Simulation summary

Q: What does GW (G0W0 from r²SCAN) give for BaSc2(SeO3)4 [P-1]?
A: The theoretical E$_{g}$ is 6.87 eV.

Task: estimate the GGA-PBEsol result for Ga$_{5}$Al$_{2}$As$_{5}$Sb$_{2}$ [R3m, #160] (+4.5% strain along the [0001] axis, no transverse cell relaxation).
Answer: theoretical E$_{g}$ 0.00 eV

Task: estimate the r²SCAN+U+rVV10 result for BiCo$_{2}$GaO$_{5}$ [Pca2$_{1}$, #29].
Answer: theoretical E$_{g}$ 1.89 eV

Q: What does HISS give for the (100) surface plane of BaPb$_{2}$F$_{5}$I [P4/nmm, #129] (12.0 Å slab)?
A: The theoretical E$_{g}$ is 4.19 eV.

Q: What does r²SCAN give for MgGeN$_{2}$O$_{8}$ [C2/m, #12]?
A: The theoretical E$_{g}$ is 2.62 eV.

Task: estimate the GGA-PBEsol result for the (10$\bar{1}$0) surface plane of Sc$_{4}$Au$_{3}$Sn [R$\bar{3}$m, #166] (5.6 Å slab).
Answer: theoretical E$_{g}$ 0.00 eV

Q: What does HSE give for Ac$_{2}$H$_{2}$TeSe [P$\bar{3}$m1, #164]?
A: The theoretical E$_{g}$ is 2.90 eV.

Task: estimate the HSE result for C$_{13}$H$_{13}$N$_{3}$OS [P2$_{1}$, #4].
Answer: theoretical E$_{g}$ 3.00 eV

Q: What does HSE give for BaLaCoO$_{4}$ [Cm, #8]?
A: The theoretical E$_{g}$ is 0.00 eV.

Q: What does HSE give for CsHI [Immm, #71]?
A: The theoretical E$_{g}$ is 5.10 eV.

Task: estimate the HSE result for the (10$\bar{1}$0) surface plane of AuNiBi$_{2}$ [P$\bar{3}$m1, #164] (11.3 Å slab).
Answer: theoretical E$_{g}$ 0.00 eV

Task: estimate the r²SCAN+rVV10 result for C$_{10}$H$_{12}$CuN$_{2}$O$_{8}$S$_{2}$ [P2$_{1}$/c, #14].
Answer: theoretical E$_{g}$ 1.96 eV

Task: estimate the HISS result for CaPbF$_{6}$ [Fm$\bar{3}$m, #225] (external pressure of 2 GPa) (remark: doubtful: the k-points may have missed a band edge, or a crossing of bands).
Answer: theoretical E$_{g}$ 7.27 eV

Task: estimate the HSE result for NaZn$_{2}$InTe$_{4}$ [I$\bar{4}$, #82].
Answer: theoretical E$_{g}$ 1.50 eV

Q: What does r²SCAN+U+rVV10 give for V(AsO$_{4}$)F [Pna2$_{1}$, #33]?
A: The theoretical E$_{g}$ is 1.12 eV.

Q: What does r²SCAN give for CaMg$_{9}$Ni$_{3}$ [C2/m, #12]?
A: The theoretical E$_{g}$ is 0.00 eV.

Task: estimate the HSE03 result for Rh [P63/mmc] (-1% biaxial strain in the (0001) plane).
Answer: theoretical E$_{g}$ 0.00 eV
Measurements on unstrained Rh (Fm-3m) find a band gap of 0 eV (a metal, no gap).

Task: estimate the HSE result for ordered Cd$_{0.25}$Zn$_{0.75}$O [R$\bar{3}$m, #166] ((0001)-plane biaxial strain: +2%).
Answer: theoretical E$_{g}$ 1.80 eV
As measured, Cd0.25Zn0.75O (alloy, P63mc) has a band gap of 2.46 eV (film, near-band-edge luminescence).

Task: estimate the HSE06+D3 result for AuCN [P6mm, #183].
Answer: theoretical E$_{g}$ 2.46 eV

Q: What does HSEsol give for rock-salt ScN?
A: The theoretical E$_{g}$ is 0.79 eV.
Measurements on it find a band gap of 1.2 eV (rock salt, ARPES).

Task: estimate the r²SCAN+rVV10 result for ordered Mg$_{0.2}$Hg$_{0.8}$Se [P3m1, #156].
Answer: theoretical E$_{g}$ 0.00 eV

Task: estimate the r²SCAN result for Mg$_{2}$Pd$_{3}$As [R$\bar{3}$m, #166].
Answer: theoretical E$_{g}$ 0.00 eV

Task: estimate the HSE result for Ti$_{3}$SCl$_{7}$ [P3, #143].
Answer: theoretical E$_{g}$ 2.42 eV

Q: What does r²SCAN give for FeSbTe [P2$_{1}$/c, #14]?
A: The theoretical E$_{g}$ is 0.00 eV.

Task: estimate the TASK result for Na$_{2}$HgSe$_{2}$ [I4/mmm, #139] (+1.6% biaxial (001) strain at constant perpendicular cell length).
Answer: theoretical E$_{g}$ 2.48 eV

Q: What does HSE give for YPd$_{6}$Sb [P4/mmm, #123]?
A: The theoretical E$_{g}$ is 0.00 eV.

Task: estimate the HSE result for Fe$_{2}$Ga$_{2}$S$_{5}$ [P$\bar{3}$m1, #164].
Answer: theoretical E$_{g}$ 1.86 eV

Q: What does r²SCAN+SOC give for NbMoAl6 [P4/mmm] (-4.5% uniaxial strain along [001], other dimensions held)?
A: The theoretical E$_{g}$ is 0.00 eV.

Task: estimate the GW (G0W0 from r²SCAN) result for ZrSiO4 [I41/amd] (start: r²SCAN).
Answer: theoretical E$_{g}$ 7.30 eV
In the lab, it shows a band gap of 7.1 eV (estimate from synchrotron-excited luminescence spectra).

Task: estimate the r²SCAN+rVV10 result for Ag2Br3 [C2/m].
Answer: theoretical E$_{g}$ 0.00 eV

Q: What does r²SCAN give for NiZnAs [F$\bar{4}$3m, #216]?
A: The theoretical E$_{g}$ is 0.00 eV.

Task: estimate the HSE result for hexagonal YGaO$_{3}$ [P6$_{3}$cm, #185].
Answer: theoretical E$_{g}$ 4.74 eV